DFT results

According to PBEsol, In2Al3As3Bi2 (space group Imm2) has a N(E) within ~0.2 eV of EF of 0.079 states/eV per atom, a G_VRH of 23.83 GPa, a Hill-averaged Young's modulus of 62.18 GPa, a Poisson's ratio (Hill) of 0.304, a longitudinal acoustic velocity (polycrystalline average) of 3.892 km/s and a transverse sound velocity vt of the polycrystalline aggregate of 2.063 km/s. At the PBEsol level, SrCuSe2 (space group Cmcm) shows a N(E) within ~0.2 eV of EF of 0.140 states/eV per atom. At the PBEsol level, YCuAu4 (space group R3m, no. 160) shows a N(E) within ~0.2 eV of EF of 0.519 states/eV per atom, a G_VRH of 36.44 GPa, a Hill-averaged Young's modulus of 100.8 GPa, an elastic stiffness constant C11 of 188.3 GPa, an elastic stiffness constant C12 of 125.0 GPa and an elastic stiffness constant C13 of 115.0 GPa. At the r2SCAN level, TiTaSi2 (space group Immm, no. 71) shows a N(E) within ~0.2 eV of EF of 0.421 states/eV per atom, a mean magnitude of the group velocity on the Fermi surface of 6.013 10⁵ m/s, a direction-averaged Drude plasma frequency of 5.520 eV and a (ρλ)_avg over directions of 11.61 10⁻¹⁶ Ω m². At the MS-B86bl level, LaIrSbO6 (space group P312, no. 149) (biaxial ε∥ = -4.5%, (0001) plane) shows a N(E) within ~0.2 eV of EF of 0.555 states/eV per atom, a spin polarization ratio near the Fermi energy of -95.37 %, a maximum local spin moment of 0.639 μB, an E_strained − E_unstrained of 46.36 meV per atom and a ⟨σ∥⟩ (tension positive) of -11.46 GPa. As measured, ScFeO3 (R3c) has an ordered moment of 3.71 μB (for Fe, roughly, at 5 K). According to PBEsol, ScFeO3 (space group R-3c) has a N(E) within ~0.2 eV of EF of 0.535 states/eV per atom, a spin polarization ratio near the Fermi energy of -98.74 % and a maximum local spin moment of 0.872 μB. According to LDA, Ta2Ni (space group I4/mmm) has a N(E) within ~0.2 eV of EF of 0.943 states/eV per atom and a mean magnitude of the group velocity on the Fermi surface of 3.848 10⁵ m/s. According to r2SCAN, TiCu2Zn (space group F-43m) has a N(E) within ~0.2 eV of EF of 0.409 states/eV per atom, a mean magnitude of the group velocity on the Fermi surface of 4.013 10⁵ m/s, a direction-averaged Drude plasma frequency of 3.767 eV and a (ρλ)_avg over directions of 14.77 10⁻¹⁶ Ω m². At the r2SCAN level, BaRh2GeAs (space group I4mm, no. 107) (biaxial ε∥ = +1.5%, (001) plane) shows a N(E) within ~0.2 eV of EF of 0.480 states/eV per atom, an E_strained − E_unstrained of 4.892 meV per atom and a ⟨σ∥⟩ (tension positive) of 2.227 GPa. At the HISS level, BaNiPF (space group P4/nmm, no. 129) shows a N(E) within ~0.2 eV of EF of 0.278 states/eV per atom. At the HSE06 level, CeNiZn (space group P-62m, no. 189) shows a N(E) within ~0.2 eV of EF of 0.841 states/eV per atom. According to LDA, a (1 1 0) slab of Y2ZnIn (space group P4/mmm, no. 123) (t_film = 7.6 Å) has a N(E) within ~0.2 eV of EF of 0.920 states/eV per atom.